Computed values

## Mn3In2Br8 (space group C2/m)
HSE06 hybrid DFT results
computed least direct gap: 3.80 eV

## Cs2Li2SrBr6 (space group C2/m)
HSE06 hybrid DFT results
computed least direct gap: 5.51 eV
computed band gap with spin-orbit coupling: 5.47 eV

## NaInS2 (space group R-3m)
HSE06 hybrid DFT results
computed least direct gap: 3.02 eV
computed band gap with spin-orbit coupling: 2.80 eV
experimental value: band gap 2.3 eV

## Cs2Hg3S4 (space group Ibam), on the r2SCAN+rVV10 structure
LC-ωPBE results
computed least direct gap: 7.88 eV
experimental value: band gap 2.8 eV

## Pr2MgPtO6 (space group P21/c)
HSE06 hybrid DFT results
remark: 4f levels left out
computed least direct gap: 3.89 eV
computed band gap with spin-orbit coupling: 3.79 eV
computed least direct gap with spin-orbit coupling: 3.79 eV

## BaIn2SnBr6 (space group R3)
HSE06 hybrid DFT results
computed least direct gap: 2.98 eV
computed band gap with spin-orbit coupling: 2.93 eV
computed least direct gap with spin-orbit coupling: 2.93 eV

## Sr3SnO4 (space group Pmn21)
HSE06 hybrid DFT results
computed least direct gap: 3.35 eV

## Ac2ScN3 (space group C2/c)
HSE06 hybrid DFT results
computed least direct gap: 2.65 eV
computed band gap with spin-orbit coupling: 2.54 eV

## K2Mn(PO4)2 (space group P-3)
HSE06 hybrid DFT results
computed least direct gap: 3.65 eV

## C9H12Cl2CuN4 (space group P-1)
HSE06 hybrid DFT results
computed least direct gap: 3.26 eV

## CoTiO3F (space group Cc)
r2SCAN+U results
computed least direct gap: 1.70 eV

## RbCaZnF6 (space group Imma)
r2SCAN meta-GGA results
computed least direct gap: 0.53 eV

## Ag2CdSnSe4 (space group I-42m)
HSE06 hybrid DFT results
computed least direct gap: 0.71 eV
computed band gap with spin-orbit coupling: 0.62 eV
computed least direct gap with spin-orbit coupling: 0.62 eV

## C10H8AgCuN5O8 (space group P-1)
HSE06 hybrid DFT results
computed least direct gap: 3.02 eV

## Au3InTiTe4 (space group P-43m)
HSE06 hybrid DFT results
computed least direct gap: 1.77 eV
computed band gap with spin-orbit coupling: 1.45 eV
computed least direct gap with spin-orbit coupling: 1.65 eV

## C17H15FO3S (space group P-1)
HSE06 hybrid DFT results
computed least direct gap: 4.10 eV
computed band gap with spin-orbit coupling: 4.07 eV

## C8H8Cl4N4Pt (space group Cmce)
HSE06 hybrid DFT results
computed least direct gap: 3.49 eV
computed band gap with spin-orbit coupling: 3.46 eV
computed least direct gap with spin-orbit coupling: 3.48 eV

## Bi2O3 (space group P62)
r2SCAN meta-GGA results
computed least direct gap: 2.69 eV
experimental value: Bi2O3 (β, tetragonal, P-421c): band gap 2.58 eV

## NaAlP2O7 (space group P21/c)
HSE06 hybrid DFT results
computed least direct gap: 7.46 eV
computed band gap with spin-orbit coupling: 7.46 eV

## BaSr2S3 (space group Immm)
HSE06 hybrid DFT results
computed least direct gap: 3.48 eV
computed band gap with spin-orbit coupling: 3.24 eV

## Ba4SrAu2O8 (space group I4/mmm)
r2SCAN meta-GGA results
computed least direct gap: 1.59 eV
computed band gap with spin-orbit coupling: 1.62 eV

## SrAl2(PO4)2F2 (space group P212121)
HSE06 hybrid DFT results
computed least direct gap: 7.52 eV
computed band gap with spin-orbit coupling: 7.49 eV

## brownmillerite Sr2Mn2O5 (space group Ima2)
HSE06 hybrid DFT results
computed least direct gap: 2.16 eV

## Ag3SbCl8 (space group C222)
HSE06 hybrid DFT results
computed least direct gap: 1.44 eV
computed band gap with spin-orbit coupling: 1.37 eV
computed least direct gap with spin-orbit coupling: 1.44 eV

## K3CmO3 (space group Imma)
HSE06 hybrid DFT results
computed least direct gap: 1.99 eV

## BaUMoO6 (space group C2/c)
r2SCAN+U results
computed least direct gap: 1.16 eV
computed band gap with spin-orbit coupling: 1.04 eV

## NaAg2RhF8 (space group P-1)
r2SCAN meta-GGA results
computed least direct gap: 0.09 eV

## LaCuOSe (space group P4/nmm)
HSE06 hybrid DFT results
computed least direct gap: 2.69 eV
experimental value: band gap 2.8 eV (powder, diffuse reflectance absorption edge)

## Cs4KReO6 (space group C2/m)
HSE06 hybrid DFT results
computed least direct gap: 3.63 eV
computed band gap with spin-orbit coupling: 3.51 eV
computed least direct gap with spin-orbit coupling: 3.59 eV

## ZnFeO(PO4) (space group C2/c)
r2SCAN+U results
computed least direct gap: 2.37 eV

## Ag2HgGeSe2S2 (space group Fmm2)
GW (G0W0@HSE06) results
computed least direct gap: 1.09 eV
quasiparticle weight at valence top: 0.76
quasiparticle weight at conduction bottom: 0.79
computed band gap with spin-orbit coupling: 1.08 eV
computed least direct gap with spin-orbit coupling: 1.08 eV

## ZnCm2TiO6 (space group P21/c)
HSE06 hybrid DFT results
computed least direct gap: 4.63 eV
computed band gap with spin-orbit coupling: 4.11 eV